r2SCAN meta-GGA gives PuS [#166] a ρ of 10.34 g/cm³, a cohesion energy of 5.28 eV/atom and a density of states at the Fermi level of 0.448 per eV per atom. Measurements on PuS (NaCl type, Fm-3m) find a density of 10.6 g/cm³ (from X-ray cell).

r2SCAN meta-GGA predicts that cotunnite SrF2 has a magnetic moment of 0.00 μ_B/atom.

r2SCAN meta-GGA predicts that Zr4TcB2As [Amm2] has a magnetic moment of 0.00 μ_B/atom.

r2SCAN meta-GGA gives Ba2TiO4 [#42] a ΔHf of -3.27 eV/atom. Measurements on Ba2TiO4 (monoclinic, P21/c) find a formation enthalpy of -2233.4 kJ/mol (298 K).

r2SCAN+U predicts that Li4Fe5(PO4)6 [#1] has a ρ of 3.26 g/cm³ and an energy relative to the most stable decomposition products of 28 meV per atom.

PET-MAD-S 1.6 (machine-learned potential) gives rock-salt PbSe [#225] (-0.8% (001) biaxial strain) a lowest zone-center optical phonon frequency (negative if imaginary) of 47.91 cm^-1.

r2SCAN+rVV10 predicts that GeP [#123] has a ΔHf of 0.10 eV/atom. As measured, GeP (C2/m) has a formation enthalpy of -21 kJ/mol (298.15 K).

r2SCAN+rVV10 gives LiSr3OsO6 [#167] a magnetic moment of 0.00 μ_B/atom.

r2SCAN+rVV10 predicts that SrAl2C2 [#164] has a computed band gap Eg of 0.69 eV.

DFT (PBE) predicts that γ-TiCu [#129] has a V/N of 14.5 Å³ per atom. When it is measured, the volume is 14.22 Å³/atom (diffraction).

r2SCAN+U predicts that orthorhombic perovskite CeMnO3 has a ΔHf of -3.00 eV/atom.

DFT (PBE) predicts that Ta3N5 [Cmcm] has a magnetic moment of 0.00 μ_B/atom.

r2SCAN+rVV10 predicts that α-RbN3 [#140] has a lowest zone-center optical phonon frequency of 67 cm^-1 and a highest optical phonon frequency for q → 0 including the nonanalytic term of 2158 cm^-1.

HSE06 hybrid DFT gives 1T-Sc2CCl2 a computed minimum vertical gap between the valence and conduction bands of 2.04 eV.

r2SCAN meta-GGA gives Li2Zn3O4 [#115] a V/N of 10.6 Å³ per atom.

r2SCAN meta-GGA gives BaH(NH2) [#11] a ρ of 4.07 g/cm³, an energy relative to the most stable decomposition products of -17 meV per atom and a cohesion energy of 3.40 eV/atom.

r2SCAN meta-GGA predicts that LiBaLuF6 [P312] has an ion-clamped dielectric constant of 2.11, a lowest zone-center optical phonon frequency of 57 cm^-1 and a highest optical phonon frequency for q → 0 including the nonanalytic term of 504 cm^-1.

HSE06 hybrid DFT gives HgGa2O4 [#227] a ΔHf of -1.44 eV/atom.

DFT (PBEsol) predicts that In2AlPSb2 [#119] (remark: without LO-TO splitting) has a top zone-centre optical mode of 326 cm^-1.

r2SCAN+rVV10, an upper bound predicts that Nb2Te6I [P21/c] has a polar well depth of 0.0 meV per atom and an energy barrier for polarization reversal of 0.0 meV per atom.

GW (G0W0@PBE) predicts that rutile TiO2 has a computed band gap Eg of 3.09 eV. Measurements on TiO2 (P42/mnm) find a band gap of 3.0 eV (rutile, bulk).

r2SCAN meta-GGA gives NaMg(HCO2)3 [#198] a pressure derivative of the average refractive index (dn/dP) of 12.74 10⁻³ per GPa, a maximum stress-optic coefficient of 7.99 per TPa, a max. AOFM for longitudinal acoustic waves of 2.98 10⁻¹⁵ s³/kg and a maximum Brillouin figure of merit n⁷p²/(ρv) of 97.4 10⁻⁹ m² s/kg.

DFT (PBEsol) predicts that Co2P [#225] (in the unit cell of Ir2P) has an average nearest-neighbor distance ⟨dNN⟩ of 2.396 Å and a mean bond length between the Co site and its 4 nearest neighbours of 2.396 Å.

r2SCAN meta-GGA gives Lu2Cu2AgAl [Cmcm] (no spin) a ρ of 9.62 g/cm³, a cohesion energy of 4.14 eV/atom and a density of states at the Fermi level of 0.497 per eV per atom.